1. CuGeAsS (R3m): HSE06 hybrid DFT calculated Eg^dir 0.34 eV, volumetric mass density 4.97 g cm⁻³, ΔE vs. competing phases -32 meV atom⁻¹
2. C4H20N18O2 (P-1): HSE06 hybrid DFT calculated Eg^dir 5.61 eV, calculated band gap including spin-orbit coupling 5.52 eV
3. AgBOF2 (P2_1/c): HSE06 hybrid DFT calculated Eg^dir 4.28 eV, calculated band gap including spin-orbit coupling 4.16 eV
4. BaTm2O4 (P-6): HSE06 hybrid DFT (remark: 4f levels left out) calculated Eg^dir 4.11 eV, calculated band gap including spin-orbit coupling 3.99 eV
5. KCr3S5 (C2/m): HSE06 hybrid DFT calculated Eg^dir 2.35 eV
6. zincblende ZnO: HSE06 hybrid DFT calculated Eg^dir 2.40 eV; vs lab value: band gap 3.27 eV (zinc blende)
7. Ta2NbVIr4Ge4 (I-42m): r2SCAN meta-GGA calculated Eg^dir 0.97 eV
8. MgIrF6 (R-3): HSE06 hybrid DFT calculated Eg^dir 2.19 eV
9. C16H15CdClN2O2S (P-1): HSE06 hybrid DFT calculated Eg^dir 2.69 eV, calculated band gap including spin-orbit coupling 2.60 eV
10. Fr2NaTlF6 (Fm-3m): HSE06 hybrid DFT calculated Eg^dir 5.51 eV, calculated band gap including spin-orbit coupling 5.01 eV, calculated min. direct gap (incl. SOC) 5.01 eV
11. LiCuCo3O8 (C2/m): HSE06 hybrid DFT calculated Eg^dir 0.68 eV
12. BaZn(CO3)F2 (P6_3/m): GW (G0W0@r2SCAN) calculated Eg^dir 8.58 eV, quasiparticle renormalization factor Z at the VBM 0.80, Z_CBM 0.86, calculated band gap including spin-orbit coupling 8.47 eV, calculated min. direct gap (incl. SOC) 8.58 eV
13. Al9Si2O16(BO3) (Cm): HSE06 hybrid DFT calculated Eg^dir 6.92 eV, calculated band gap including spin-orbit coupling 6.80 eV
14. cubic FeS2: r2SCAN0 calculated Eg^dir 4.07 eV
15. LaAuS2 (Pbcm): HSE06 hybrid DFT calculated Eg^dir 2.18 eV, calculated band gap including spin-orbit coupling 2.05 eV, calculated min. direct gap (incl. SOC) 2.13 eV
16. ScPuBr5 (P2_1/m): HSE06 hybrid DFT calculated Eg^dir 0.41 eV
17. C12H13ClN2OS (P-1): HSE06 hybrid DFT calculated Eg^dir 4.22 eV, calculated band gap including spin-orbit coupling 4.21 eV
18. Rb2HfBr2F4 (I4/mmm): HSE06 hybrid DFT calculated Eg^dir 6.73 eV, calculated band gap including spin-orbit coupling 6.61 eV, calculated min. direct gap (incl. SOC) 6.61 eV
19. BiInSe3 (P2_1/m): HSE06 hybrid DFT calculated Eg^dir 1.62 eV, calculated band gap including spin-orbit coupling 0.99 eV; vs lab value: BiInSe3 (alloy, R-3m): band gap 0.85 eV (film, optical)
20. LiEuGdTe3 (C2/m): HSE06 hybrid DFT calculated Eg^dir 1.23 eV
21. MgSc2S4 (Pnma): HSE06 hybrid DFT calculated Eg^dir 2.79 eV, calculated band gap including spin-orbit coupling 2.78 eV; vs lab value: MgSc2S4 (Fd-3m): band gap 3.0 eV (powder, 300 K, optical)
22. HgH2S (C2/m): HSE06 hybrid DFT calculated Eg^dir 1.87 eV, calculated band gap including spin-orbit coupling 1.48 eV, calculated min. direct gap (incl. SOC) 1.76 eV
23. CoTeO4 (P2_1/c): r2SCAN meta-GGA calculated Eg^dir 0.39 eV; vs lab value: band gap 2.42 eV (dirutile-type monoclinic, optical absorption spectroscopy)
24. Na2CaCdF6 (P21/c): HSE06 hybrid DFT calculated Eg^dir 7.14 eV, calculated band gap including spin-orbit coupling 6.95 eV
25. MnI2 (P-3m1): PBE+U calculated Eg^dir 3.06 eV; vs lab value: MnI2 (P-3m1): band gap 4.4 eV (film, 1 layer, scanning tunnelling microscopy and spectroscopy)
26. La2NiRuO6 (P2_1/c): HSE06 hybrid DFT calculated Eg^dir 1.82 eV
27. TlBeGaBr4 (P2_1/m): HSE06 hybrid DFT calculated Eg^dir 3.80 eV, calculated band gap including spin-orbit coupling 3.53 eV, calculated min. direct gap (incl. SOC) 3.65 eV
28. RbK2GdNb2O8 (P-3m1): r2SCAN meta-GGA calculated Eg^dir 4.80 eV
29. RbCr3O5 (P2_1/m): HSE06 hybrid DFT calculated Eg^dir 3.56 eV
30. PbSnTe2 (R-3m): GW (G0W0@r2SCAN) calculated Eg^dir 0.68 eV, quasiparticle renormalization factor Z at the VBM 0.77, Z_CBM 0.78
31. K3GdV2O8 (P2_1/m): r2SCAN meta-GGA calculated Eg^dir 4.08 eV
32. Na2Si2O5 (P21/c): HSE06 hybrid DFT calculated Eg^dir 6.38 eV, calculated band gap including spin-orbit coupling 6.38 eV